Calculated properties

Calculations on NiAs-type NiBi (P63/mmc) with PBEsol yield a calculated density of 11.79 g/cm^3 and a N(EF) of 0.65 per eV per atom.

Calculations on AuGaO2 (R-3m, No. 166) with LDA yield a calculated VBM–CBM gap of 0.00 eV.

Calculations on rock-salt HfN with SevenNet-0 (machine-learned potential) yield a volume per atom of 11.7 A^3/atom. As measured, it has a volume of 11.53 Å³/atom (diffraction).

Calculations on LiTlO2 (I41/amd, No. 141) with r²SCAN yield a magnetic moment per atom of 0.00 Bohr magnetons per atom.

Calculations on CaSiN2 (I-42d, No. 122) with r2SCAN+rVV10 yield a magnetic moment per atom of 0.00 Bohr magnetons per atom.

With r2SCANh, we obtain for ZnAl2Se4 (I-4) a formation energy from the elements of -1.04 eV/atom.

Calculations on Cu2HgI4 (I-42m) (gap: HSE06, wavelength: 1550, thickness: 500) with r2SCAN+rVV10 with independent particles and HSE06's gap, at long wavelengths yield a n(0) (IPA) of 2.44 and an independent-particle birefringence Δn in the long-wavelength limit of 0.010.

Calculations on orthorhombic BaI2 (Pnma, No. 62) ((001)-plane biaxial strain: +1.5%) with PBE0@PBE yield a calculated minimum direct energy gap of 5.237 eV.

With PBEsol, we obtain for TiSn3O8 (R-3) a calculated density of 6.856 g/cm^3, a mean nearest-neighbour distance of 2.015 Å, a cell length a of 7.106 Å, a lattice parameter c of 8.839 Å, an average distance d_avg from Sn to the 6 nearest atoms of 2.090 Å and an average distance d_avg from Ti to the 6 nearest atoms of 1.987 Å.

Calculations on alpha-KHF2 (I4/mcm) (at 16 GPa) with PBEsol yield a lowest optical phonon frequency at Γ (imaginary shown as negative) of 44.98 cm-1.

With MACE-MPA-0 (machine-learned potential), we obtain for Zr2RuC (P63/mmc, No. 194) a volume per atom of 15.7 A^3/atom.

Calculations on ZnTeO4 (I-4) with r²SCAN yield a calculated density of 3.62 g/cm^3 and a cohesive energy Ec of 3.56 eV/atom.

With PBEsol, we obtain for B3As2Sb (P3m1, No. 156) a cell length a of 3.485 Å, a lattice parameter c of 8.547 Å, a calculated density of 5.614 g/cm^3 and a mean nearest-neighbour distance of 2.088 Å.

Calculations on CrNb2CN2 (Immm, No. 71) (under biaxial strain of +3.6% in the (001) plane, other dimensions fixed) with PBEsol yield a mean nearest-neighbour distance of 2.155 Å, a shortest bond length from N to its first coordination sphere of 2.146 Å and a longest N bond length in the first coordination shell of 2.313 Å.

Calculations on diamond cubic Sn with PBEsol yield an E − Eβ-Sn of 31.02 meV/atom.

With r2SCAN, of the electrons alone, we obtain for zinc-blende GaAs a n of 3.410 and a birefringence δ of 0.000. When it is measured, the refractive index is 3.5 (near infrared).

With HSE06@PBE, we obtain for Al2GaAs3 (I-4m2) (+2% biaxial strain in the (110) plane) a calculated minimum direct energy gap of 1.948 eV.

With HSE06, on r2SCAN's cells, we obtain for vacancy-ordered double perovskite Cs2TeBr6 (Fm-3m, No. 225) a rate of change of the HSE06 band gap with pressure of -198.0 meV per GPa.

With r²SCAN, we obtain for ordered Zr0.5Ti0.5Cu (Fm-3m, No. 225) a calculated density of 6.92 g/cm^3, an energy relative to the most stable decomposition products of 57 meV/atom, a cohesive energy Ec of 4.64 eV/atom and a N(EF) of 0.51 per eV per atom.

With r²SCAN, we obtain for BaThO3 (R-3c, No. 167) a calculated density of 7.54 g/cm^3, an energy relative to the most stable decomposition products of 19 meV/atom and a cohesive energy Ec of 6.92 eV/atom. In experiments on BaThO3 (phase not stated), the density is 7.66 g/cm³ (given as specific gravity).

With r²SCAN, we obtain for NbNi2Si2 (I4/mmm) a calculated density of 6.93 g/cm^3, an energy relative to the most stable decomposition products of 43 meV/atom, a cohesive energy Ec of 5.61 eV/atom and a N(EF) of 0.50 per eV per atom.

With PBEsol, we obtain for ordered Cd0.5Zn0.5S (R3m, No. 160) a B0 of 69 GPa.

With r2SCAN, from the optical spectrum, we obtain for Li2MgPb3 (P4/mmm, No. 123) a Drude plasma frequency of 8.78 eV.

With PBEsol, we obtain for MgMoN2 (P63/mmc, No. 194) ((0001)-plane biaxial strain: +2%) a volume per atom of 9.9 A^3/atom. Experimentally, unstrained MgMoN2 (P63/mmc) has a volume of 9.68 Å³/atom (298 K, diffraction).

Calculations on LiLu3SiS7 (P63, No. 173) with r2SCAN+rVV10 yield a volume per atom of 18.9 A^3/atom.

With PBEsol, we obtain for LuFe2Si2 (I4/mmm, No. 139) a volume per atom of 14.0 A^3/atom.

Calculations on Po3TeO9 (R-3, No. 148) with an optimally tuned hybrid (PBE-based, with a spin-orbit correction) yield a calculated difference between the minimum direct gap and the fundamental gap with the optimally tuned hybrid functional of 0.10 eV.

Calculations on a sheet of Bi2Sb2Se3Te3 (Pm) (1 layer) with PBE+D3(BJ) yield a cleavage energy of 0.44 J/m^2.

Calculations on ThIrSb (Pnma, No. 62) with r2SCAN with spin-orbit coupling yield an energy gap at the r²SCAN level with spin–orbit interaction of 0.00 eV.

Calculations on calcite-type InBO3 with r2SCAN+rVV10 yield a volume per atom of 10.4 A^3/atom. Experiment gives it a volume of 10.36 Å³/atom (296 K, diffraction).

Calculations on L12 TiAl3 (Pm-3m, No. 221) with EAM (force field) yield a longitudinal wave speed cL in a polycrystal of 5.056 km/s, a transverse sound velocity vt of the polycrystalline aggregate of 2.688 km/s and an elastic-constant Debye temperature TD of 348.0 K. Measurements on TiAl3 (I4/mmm) find a Debye temperature of 681 K (single crystal, 295 K, from elastic constants, ultrasonic velocities).

With PET-OMat-S (machine-learned potential), we obtain for AlB3P4 (P-43m) an orientation-averaged phonon thermal conductivity at room temperature of 85.69 W/m-K and a κl,avg (300 K, no isotope scattering) of 87.33 W/m-K.